IrTaO₅ (space group P2/c, No. 13) by r2SCAN+rVV10 → largest atom-resolved magnetic moment 0.29 μ_B, magnetic polarization J 0.00 T, unsigned degree of spin polarisation at EF 0.00 %, energetic preference for ferromagnetism over the lowest-lying alternative ordering -18 meV per magnetic atom
Ag₅I₄Cl (space group R3m, No. 160) by r2SCAN+rVV10 → electron density-of-states effective mass 0.24 m0, effective conduction band density of states (300 K) 3e+18 cm⁻³, energy offset of the second conduction band from the first 1.00 eV, hole effective mass mh* 1.2 m0, density-of-states mass md* for holes 2.2 m0, effective density of states for holes at T = 300 K 8e+19 cm⁻³
Ca3SiO5 (space group Cm) by r²SCAN → atomic volume 13.2 Å3/atom; vs experiment: volume = 13.36 Å³/atom (diffraction)
LiHg₂InSe₂S₂ (space group P4̄, No. 81), 2 + 2 superlattice by rSCAN → orientationally averaged effective hole mass (harmonic average) 0.335 m0
La2ScPd3Sn4 (space group P-4m2) by r²SCAN → g(EF) 0.40 per eV per atom
MgAcSiBr (space group R-3m) by SevenNet-0+D3(BJ) (machine-learned potential) → atomic volume 28.0 Å3/atom
InZr3N2 (space group P63/mmc) by anisotropic Eliashberg theory in PBEsol → superconducting transition temperature from anisotropic Eliashberg theory 7.2 K
anti-bixbyite magnesium phosphide, magnesium-site copper (Cu_Mg), in the growth that favours it most by r2SCAN with HSE06 band edges → defect formation energy at the valence band maximum (q = +3) 1.32 eV, defect formation energy at the valence band maximum (q = +2) 1.18 eV, defect formation energy at the valence band maximum (q = +1) 1.06 eV, defect formation energy at the valence band maximum (q = 0) 1.40 eV, defect formation energy at the valence band maximum (q = -1) 2.35 eV
Hf₅O₂N₅ (space group C2/m, No. 12) by r²SCAN → net spin moment 0.00 μB per atom
Sr3Si2B6O16 (space group P-1), electrons by r2SCAN + SOC → maximum power factor divided by relaxation time at 600 K with a Seebeck coefficient magnitude of at least 100 μV/K 7.9 ×10¹⁰ W/(m K² s), maximum power factor divided by relaxation time at 900 K with a Seebeck coefficient magnitude of at least 100 μV/K 15 ×10¹⁰ W/(m K² s)
KNaPrNbO₅ (space group P4/nmm, No. 129) by r²SCAN → pressure coefficient dω/dp of the highest optical phonon 9.2 cm-1/GPa, Grüneisen parameter γi of the highest-wavenumber mode 0.91, γ_min for phonon modes with ω ≥ 50 cm-1 0.12, bulk modulus (K) 80 GPa
ZnHfO₃ (space group R3c, No. 161) by DD-RSH-CAM → computed bandgap energy 6.77 eV
MgGaCrS₄ (space group Imma, No. 74) by r2SCAN shifted to the HSE06 gap → computed absorption onset energy minus bandgap 0.55 eV, direct-transition absorption onset at α = 10 × 10⁴ cm⁻¹ 3.15 eV, α_dir(589 nm) 0.00 per μm, limiting efficiency of a 0.5-micrometre-thick solar cell based on the direct absorption spectrum 5.8 %
ErNiBC (space group P4/nmm, No. 129) by r2SCAN + SOC (remark: The undoped crystal's own electrons and holes change the coefficient by 10 μV/K or more up to 10²¹ per cm³ at 300 K, up to 10²¹ at 600 K and up to 10²¹ at 900 K, and the second set's often at heavier doping and lower temperature too. Those values, of which some even have their sign reversed, hang on the overlap, and on giving electrons and holes the same relaxation time. r2SCAN can close a real gap) → thermopower S (undoped, a direction, 300 K) 0 μV/K, thermopower S (undoped, a direction, 600 K) 0 μV/K, thermopower S (undoped, a direction, 900 K) -2 μV/K, intrinsic Seebeck coefficient along the c axis at 300 K -7 μV/K, intrinsic Seebeck coefficient along the c axis at 600 K -12 μV/K, intrinsic Seebeck coefficient along the c axis at 900 K -16 μV/K
Sr2TiSi2O8 (space group P4bm) by r²SCAN → bandgap pressure coefficient αP 25.0 meV/GPa, computed change in band gap per unit volumetric strain -2.16 eV, computed rate of change of the minimum vertical gap with the natural logarithm of volume -2.16 eV, K 86.4 GPa
TaNb₄Cu₄Si₄ (space group I4/m, No. 87) by r²SCAN → ⟨q_Bader⟩(Ta) 0.66 e, ⟨q_Bader⟩(Nb) 0.96 e, ⟨q_Bader⟩(Cu) -0.28 e, ⟨q_Bader⟩(Si) -0.84 e
La₃RhIrPtSn₃ (space group P6̄, No. 174) by r²SCAN → elastic tensor component C11 154 GPa, elastic tensor component C12 67.0 GPa, elastic tensor component C13 82.6 GPa, elastic tensor component C33 172 GPa, elastic tensor component C44 50.1 GPa
CuInTe2 (space group I-42d), +1.8% shear strain between [110] and [001] by HSE06 → computed minimum direct band gap 0.997 eV, energy difference ΔE with respect to the unstrained lattice 0.909 meV per atom, τ_shear 0.529 GPa; vs experiment: unstrained CuInTe2 (I-42d): band gap = 0.95 eV
YbNi₂H₆ (space group P6/mmm, No. 191) by r²SCAN → ε2^inter(0.5 eV) 32, ε2^inter(0.75 eV) 12, ε2^inter(1 eV) 9.5, ε2^inter(1.25 eV) 7.2, ε2^inter(1.5 eV) 5.5, ε2^inter(2 eV) 4.0
Ba4Bi2O (space group I4mm), interstitial H, in the growth that favours it most by r2SCAN+rVV10 with HSE06 band edges → formation energy ΔEf with the Fermi level at the center of the bandgap 1.00 eV
Au₂HfTe₃ (space group C2/m, No. 12) by HSE06 + SOC → thermopower of the undoped material at 600 K assuming DOS-proportional scattering 211 μV/K, thermopower of the undoped material at 900 K assuming DOS-proportional scattering 91 μV/K
AlSiCN (space group Pmn2₁, No. 31) by r²SCAN → ΔEf -0.91 eV atom⁻¹
PrI₂Cl (space group Cmcm, No. 63) by r2SCAN+rVV10 → first-neighbor distance r(Pr–Cl) 2.79 Å, first-neighbor distance r(Pr–I) 3.28 Å
stannite-type copper zinc silicon sulfide by r²SCAN (remark: signs depend on the cell's orientation) → electronic contribution to the electro-optic coefficient r41 0.13 pm/V, electronic contribution to the electro-optic coefficient r63 0.13 pm/V
Sr₂OTe (space group P4/nmm, No. 129), at 600 K by r2SCAN+rVV10 → κL ∥ a (within one 100 nm grain) 2.2 W m⁻¹ K⁻¹, phonon thermal conductivity in the b direction inside one 100 nm grain 2.2 W m⁻¹ K⁻¹, phonon thermal conductivity in the c direction inside one 100 nm grain 1.3 W m⁻¹ K⁻¹
Y₃Sc₂Mg₂ (space group Cmmm, No. 65) by r²SCAN → atomic volume 28.1 Å3/atom
Cmcm scandium monogermanide (010)/Pnma lanthanum lutetium oxide (100) by r2SCAN+rVV10 → shortest interatomic distance across the interface 2.02 Å, interface dipole Δ 0.42 eV
Hf₂NbPt (space group P4/mmm, No. 123) by r²SCAN → elastic tensor component C11 209 GPa, elastic tensor component C12 175 GPa, elastic tensor component C13 122 GPa, elastic tensor component C33 223 GPa, elastic tensor component C44 74.2 GPa, elastic tensor component C66 75.2 GPa
DyRuGa₃ (space group Pm3̄m, No. 221) by r²SCAN (remark: metallic, and in good metals electrons carry most of the heat) → bulk modulus divided by modulus of rigidity 1.85, compressional wave velocity 4.82 km/s, transverse sound velocity 2.70 km/s, mean sound velocity vm 3.01 km/s, θ_Debye 346 K, κL,min 0.85 W m⁻¹ K⁻¹
HgCd₃Te₄ (space group P4̄m2, No. 115), cadmium-site vacancy (V_Cd), site 2f at 0.5 0.5 0.25, in the growth that favours it most by r2SCAN+rVV10 with HSE06 band edges → defect formation energy at the valence band maximum (q = +4) 1.81 eV, defect formation energy at the valence band maximum (q = +3) 1.32 eV, defect formation energy at the valence band maximum (q = +2) 1.15 eV, defect formation energy at the valence band maximum (q = +1) 1.69 eV, defect formation energy at the valence band maximum (q = 0) 1.48 eV, defect formation energy at the valence band maximum (q = -1) 1.80 eV
FeGaIrO₆ (space group P3̄1c, No. 163) by r2SCAN+U → in-plane (ab) hole effective mass 2.7 m0, c-axis hole mass mh,c 2.5 m0
La₂Pt₃InGe₄ (space group P4̄m2, No. 115) by r²SCAN → transverse contraction ratio 0.35, ρ 10.4 g/cc, K 117 GPa